First-principles data

## AlMoV2 in P42/mmc
DFT (r2SCAN) results
remark: metallic, and in good metals electrons carry most of the heat
B/G ratio: 2.89
longitudinal elastic wave velocity (v_l): 6.55 km/s
transverse acoustic velocity: 3.19 km/s
mean sound velocity v_m: 3.58 km/s
Debye temperature θ_D: 440 K
minimum lattice thermal conductivity: 1.2 W/mK

## TlK2Rb3Br6 in C2/m
r2SCAN+rVV10 results
hole effective mass along the c axis: 3.7 m_e
b-axis hole mass m_h,b: 4.0 m_e
m_h* (⊥ bc plane): 42 m_e

## Nb2ZnIn in I4/mmm
DFT (r2SCAN) results
occupation n_5p per In atom: 2.6
E_F-referenced center of mass of the occupied In 5p partial DOS: -3.15 eV

## AgMnY2 in P4/mmm
DFT (r2SCAN) results
yttrium 4d density of states at the Fermi energy per eV per yttrium atom: 0.91
manganese 3d density of states at the Fermi energy per eV per manganese atom: 0.55
silver 4d density of states at the Fermi energy per eV per silver atom: 0.069

## Li2ZrTeO6 in R3, at 300 K
DFT (r2SCAN) results
third- to second-order force ratio F_3/F_2 in percent at classical thermal displacements: 14
4ph percentage of the scattering rate of heat-carrying modes: 9
percentage of lattice thermal conductivity from wave-like tunnelling: 6

## InPdMgSc in F-43m
DFT (r2SCAN) results
optical reflectivity R at 450 nm: 35 %
optical reflectivity R at 550 nm: 47 %
optical reflectivity R at 633 nm: 58 %
optical reflectivity R at 650 nm: 59 %

## PtTe2 in Cmcm
hybrid DFT (HSE06) results
calculated band gap: 0.00 eV
expt.: PtTe2 (layered 1T, P-3m1): band gap = 0.5 eV (monolayer, scanning tunneling spectroscopy)

## Cr5MgTe8 in F-43m
DFT (r2SCAN) results
cell volume per atom: 27.5 Å³/atom

## Ca3SiO(001)/MgF2(110)
r2SCAN+rVV10 results
ideal work of separation: 0.875 J m⁻²
minimum distance across the interface d_min: 2.34 angstrom
interfacial dipole: -0.855 eV

## HfSSe in P3m1, at 4 GPa
evGW0@r2SCAN results
calculated minimum direct energy gap: 2.022 eV

## WRu3 in P4/mmm
DFT-PBEsol results
remark: without LO-TO splitting
ω_max(Γ): 213 cm⁻¹

## Zn4ScY in P6/mmm
DFT (r2SCAN) results
Bader volume averaged over Y sites: 17.0 Å^3
Bader volume averaged over Sc sites: 11.6 Å^3
Bader volume averaged over Zn sites: 20.7 Å^3